With PET-OMAD-S (machine-learned potential), we obtain for hexagonal CdSe a lowest optical phonon at the zone centre (negative if imaginary) of 31.77 cm⁻¹, a mean linear thermal expansion coefficient at 300 K of 4.116 10⁻⁶/K, a thermal expansion coefficient across the c axis at 300 K of 3.128 10⁻⁶/K, a thermal expansion coefficient along the c axis at 300 K of 6.093 10⁻⁶/K, a mean Grüneisen parameter at 300 K of 0.445 and a heat capacity at constant pressure at 300 K of 48.24 J/(mol K). As measured, it has a linear thermal expansion coefficient of 3.8 10⁻⁶/K (300 K), a linear thermal expansion coefficient of 3.7 10⁻⁶/K (wurtzite, in the basal plane, 300 K), a linear thermal expansion coefficient of 2.76 10⁻⁶/K (wurtzite, along c, 300 K) and a heat capacity of 48.8 J/(mol K) (wurtzite, 298 K).

Calculations on LuZnSn [F-43m, #216] with DFT-PBEsol yield a lowest optical phonon at the zone centre (negative if imaginary) of 132.0 cm⁻¹, a mean linear thermal expansion coefficient at 300 K of 19.57 10⁻⁶/K, a mean Grüneisen parameter at 300 K of 2.181, a heat capacity at constant pressure at 300 K of 76.44 J/(mol K) and an entropy at 298.15 K of 129.30 J/(mol K).

With DFT-PBEsol, we obtain for omeiite (OsAs2) [Pnnm, #58] a lowest optical phonon at the zone centre (negative if imaginary) of 129.6 cm⁻¹, a mean linear thermal expansion coefficient at 300 K of 5.713 10⁻⁶/K, a mean Grüneisen parameter at 300 K of 1.391, a heat capacity at constant pressure at 300 K of 69.36 J/(mol K) and an entropy at 298.15 K of 85.53 J/(mol K).

With DFT-PBEsol, we obtain for FeSi-type PtGa a lowest optical phonon at the zone centre (negative if imaginary) of 73.49 cm⁻¹, a mean linear thermal expansion coefficient at 300 K of 12.09 10⁻⁶/K, a mean Grüneisen parameter at 300 K of 2.615, a heat capacity at constant pressure at 300 K of 49.56 J/(mol K) and an entropy at 298.15 K of 77.18 J/(mol K).

Calculations on PtBiSe [P213, #198] with PET-OMAD-S (machine-learned potential) yield a lowest optical phonon at the zone centre (negative if imaginary) of 52.78 cm⁻¹, a mean linear thermal expansion coefficient at 300 K of 9.643 10⁻⁶/K, a mean Grüneisen parameter at 300 K of 1.609, a heat capacity at constant pressure at 300 K of 73.68 J/(mol K) and an entropy at 298.15 K of 126.45 J/(mol K).

With DFT-PBEsol, we obtain for chalcopyrite AgAlTe2 a lowest optical phonon at the zone centre (negative if imaginary) of 31.87 cm⁻¹, a mean linear thermal expansion coefficient at 300 K of 5.453 10⁻⁶/K, a mean Grüneisen parameter at 300 K of 0.626, a heat capacity at constant pressure at 300 K of 94.68 J/(mol K) and an entropy at 298.15 K of 166.32 J/(mol K).

Calculations on LuBi2O4Br [P4/mmm, #123] with PET-OMAD-S (machine-learned potential) yield a lowest optical phonon at the zone centre (negative if imaginary) of 68.78 cm⁻¹, a mean linear thermal expansion coefficient at 300 K of 17.73 10⁻⁶/K, a mean Grüneisen parameter at 300 K of 1.814, a heat capacity at constant pressure at 300 K of 178.32 J/(mol K) and an entropy at 298.15 K of 229.36 J/(mol K).

With DFT-PBEsol, we obtain for scheelite-type SrMoO4 a lowest optical phonon at the zone centre (negative if imaginary) of 90.17 cm⁻¹, a mean linear thermal expansion coefficient at 300 K of 12.56 10⁻⁶/K, a mean Grüneisen parameter at 300 K of 1.219, a heat capacity at constant pressure at 300 K of 116.70 J/(mol K) and an entropy at 298.15 K of 136.08 J/(mol K). Experiment gives it a linear thermal expansion coefficient of 11.5 10⁻⁶/K (powder, 298 to 1273 K, high-temperature X-ray diffraction), a Grüneisen parameter of 0.995 (298 K, Hill average from single-crystal elastic constants, ultrasonic pulse), a heat capacity of 117.1 J/(mol K) (298 K) and a standard entropy of 30.8 cal/(mol K) (298 K).